{"formula": "NaPaF₆", "sg": "Fm3̄m, No. 225", "xc": "DFT (r2SCAN)", "ΔE(VB1–VB2) [eV]": 0.00}
{"formula": "CoCuNiSi₃", "sg": "R3m, No. 160", "xc": "PET-OMat-S (machine-learned potential)", "volume [Å³ per atom]": 13}
{"formula": "La₃YCu₄", "sg": "P4/mmm, No. 123", "xc": "DFT (r2SCAN)", "remark": "metallic, and in good metals electrons carry most of the heat", "bulk/shear modulus ratio": 2.53, "longitudinal acoustic velocity [km s⁻¹]": 3.70, "speed of sound (transverse waves) [km s⁻¹]": 1.88, "mean sound velocity vm [km s⁻¹]": 2.11, "Debye temperature TD [K]": 220, "lower limit of lattice thermal conductivity [W/(m·K)]": 0.51}
{"formula": "La2Pt4AsP3", "sg": "P-4m2", "xc": "DFT (r2SCAN)", "n(La 5d) per atom summed over filled states": 2.2, "centroid of the occupied La 5d PDOS (EF = 0) [eV]": -3.33, "n(La 4f) per atom summed over filled states": 0.2, "centroid of the occupied La 4f PDOS (EF = 0) [eV]": -2.27, "n(Pt 5d) per atom summed over filled states": 8.8, "centroid of the occupied Pt 5d PDOS (EF = 0) [eV]": -4.13}
{"formula": "Ca₆Cu₂Ag", "sg": "Immm, No. 71", "xc": "DFT (r2SCAN)", "Fermi-level DOS projected onto Ca 3d orbitals (per eV per Ca atom)": 0.65, "Fermi-level DOS projected onto Cu 3d orbitals (per eV per Cu atom)": 0.053, "Fermi-level DOS projected onto Ag 4d orbitals (per eV per Ag atom)": 0.025}
{"formula": "VTlF₂", "sg": "R3̄m, No. 166", "case": "(112̄0) slab, 4.9 Å thick", "xc": "DFT-PBEsol", "work function φ [eV]": 3.4}
{"formula": "rock-salt InAs", "sg": "Fm-3m", "case": "-4.5% uniaxial strain along [110]", "xc": "r²SCAN+D3(BJ)", "electronic DOS in a window of about ±0.2 eV centered on the Fermi energy [states/eV per atom]": 0.492, "⟨vF⟩ [10⁵ m/s]": 7.984, "axial stress under uniaxial loading (tensile positive) [GPa]": -4.014}
{"formula": "CuMn₂AlO₆", "sg": "C2/c, No. 15", "xc": "r²SCAN+U", "calculated VBM–CBM gap [eV]": 1.2}
{"formula": "high-temperature monoclinic bismuth phosphate", "measured": "volume 13.44 Å³/atom (diffraction)", "xc": "DFT (r2SCAN)", "volume [Å³ per atom]": 14}
{"formula": "MoPd₈Pt₂", "sg": "P1̄, No. 2", "xc": "DFT (r2SCAN)", "Fermi-level DOS projected onto Mo 4d orbitals (per eV per Mo atom)": 1.21, "Fermi-level DOS projected onto Pd 4d orbitals (per eV per Pd atom)": 0.65, "Fermi-level DOS projected onto Pt 5d orbitals (per eV per Pt atom)": 0.89}
{"formula": "α-vanadium(V) oxide", "sg": "Pmmn, No. 59", "measured": "volume 12.91 Å³/atom (diffraction)", "xc": "DFT (r2SCAN)", "volume [Å³ per atom]": 13}
{"formula": "Ba₅LaPt₄", "sg": "C2/m, No. 12", "xc": "DFT (r2SCAN)", "n(Ba 5p) per atom summed over filled states": 6.0, "centroid of the occupied Ba 5p PDOS (EF = 0) [eV]": -14.04, "n(La 5d) per atom summed over filled states": 2.0, "centroid of the occupied La 5d PDOS (EF = 0) [eV]": -2.86, "n(La 4f) per atom summed over filled states": 0.2, "centroid of the occupied La 4f PDOS (EF = 0) [eV]": -2.49}